DFT results

- tetragonal SbC2H2I3 (space group P4/mmm): r2SCAN+rVV10 volume 26.8 Å³ per atom
- monoclinic BaGa2Si2O8 (space group C2/c): r²SCAN volume 14.8 Å³ per atom [expt.: volume 14.71 Å³/atom (diffraction)]
- Ge2SiO6 (space group P42/mnm): r2SCAN+rVV10 volume 8.7 Å³ per atom
- orthorhombic Mg2CoCuAl4 (space group Amm2): r²SCAN volume 15.8 Å³ per atom